First-principles data

r2SCAN run on glassy Zr67Y33 (remark: a learned potential made the glass; some cells are partly ordered) finished: density = 5.71 g/cc
r2SCAN run on titanium palladium antimonide Ti6PdSb in Pm-3, No. 200, (110)-oriented surface, terminated by a half-occupied layer of PdSb over 2 Ti finished: mean surface energy γ = 1.92 J m-2, mean tensile surface stress τ (in-plane average) = 1.9 N/m
r2SCAN run on AgF2 in Cmce finished: average volume per atom = 13.9 Å³/atom [measured: AgF2 (Pbca): volume = 13.59 Å³/atom (diffraction)]
r2SCAN run on Co2Ni5 intermetallic in C2/c, No. 15 finished: net spin moment = 1.06 μB/atom
r2SCAN+rVV10 with HSE06 band edges run on WOBr4 in I4, N on O's site (remark: further charges may be stable) finished: ZPL position for electron capture by a center of charge 0 = 1.00 eV, E_rel (e⁻ capture at q = 0) = 0.61 eV, mean energy of the phonons coupled to electron capture by a center of charge 0 = 23 meV, Huang–Rhys factor (lower bound) for electron capture in the 0 charge state = 26.5, classical barrier for nonradiative electron capture in the 0 charge state = 0.06 eV
r2SCAN run on CaAl4 in I4/mmm, (101) surface, ending in half a plane of Ca over Al finished: E_surf = 0.85 J m-2
HSE06 run on TaFe4Al intermetallic in F-43m, No. 216 finished: calculated electronic band gap = 0.00 eV
r2SCAN run on Au2Ga2SeS3 in C2, No. 5 finished: average volume per atom = 22.4 Å³/atom